Simulation summary

Q: What does r2SCAN meta-GGA give for orthorhombic Tc4LaGe2 in Cmmm?
A: The ρ is 8.95 g cm⁻³, the E_compound − E_competing phases is -56 meV atom⁻¹ and the total density of states (TDOS) at EF is 0.51 per eV per atom.

Q: What does r2SCAN meta-GGA give for cubic LiCsSO4 in F-43m?
A: The volume per atom is 17.9 Å³/atom.
In experiments on LiCsSO4 (Pnma), the volume is 16.25 Å³/atom (diffraction).

Task: estimate the rev-vdW-DF2 result for triclinic IBrCl2 in P-1.
Answer: net magnetization 0.00 Bohr magnetons per atom

Q: What does non-SCC DFTB (tight binding) give for w-BN ((10-10) plane strained biaxially by +2%) (remark: without LO-TO splitting)?
A: The maximum zone-center phonon frequency (no LO-TO splitting) is 926 cm⁻¹.
When unstrained BN (hexagonal, AA' stacking, P63/mmc) is measured, the highest zone-centre phonon is 1367 cm⁻¹ (infrared spectroscopy).

Q: What does DFT (PBEsol) give for hexagonal SiC in P-6m2?
A: The c13 is 33.26 GPa, the c33 is 532.5 GPa, the c44 is 102.8 GPa, the Poisson's ratio νH in the Hill approximation is 0.187, the polycrystalline longitudinal elastic wave velocity vl is 11.60 km/s and the transverse elastic wave velocity in the polycrystal is 7.193 km/s.
As measured, SiC (alpha, P63mc) has a Poisson's ratio of 0.14 (ceramic, 298 K, hot-pressed). As measured, SiC (phase not stated) has a longitudinal speed of sound of 11.6 km/s and a transverse speed of sound of 7.49 km/s.

Q: What does r2SCAN+rVV10 give for hexagonal BeRbB3O6 in P-6?
A: The formation energy is -2.63 eV per atom.

Task: estimate the DFT (PBEsol) result for cubic WBiO3 in Pm-3m.
Answer: min. plasma freq. over all directions 5.55 eV, max. eigenvalue of the ωp tensor 5.55 eV, root-mean-square band velocity at EF 4.88 10⁵ m/s, ρλ product 8.5 10⁻¹⁶ Ω m², ρλ along the best axis 8.5 10⁻¹⁶ Ω m² and resistivity–mean free path product along the least favorable axis 8.5 10⁻¹⁶ Ω m²

Task: estimate the HSE06 hybrid DFT result for rhombohedral NpCm2O5 in R-3m.
Answer: calculated bandgap energy 3.13 eV

Task: estimate the HSE06+D3 result for orthorhombic La2CsI5 in Cmcm.
Answer: maximum local magnetic moment 0.38 μ_B, net magnetization 0.00 T and energy of the lowest non-ferromagnetic order relative to the ferromagnetic state -4 meV per magnetic atom

Q: What does r2SCAN+rVV10 give for Al(OH)2F·H2O in Cmc21?
A: The volume per atom is 7.6 Å³/atom.

Task: estimate the DFT (PBEsol) result for trigonal HgCd3S3Se in P3m1.
Answer: GH 16.18 GPa, E_VRH 44.44 GPa, c11 81.82 GPa and c12 50.54 GPa

Q: What does VASP (PBEsol) give for Si–5% Ge alloy with boron doping of 10^18.1 cm⁻³, grown at 650 °C under a hydrogen partial pressure of 10^−1 bar and post-annealed at 300 °C (remark: in holes, at the solubility limit)?
A: The base-10 logarithm of the doping limit per cm³ is 18.95.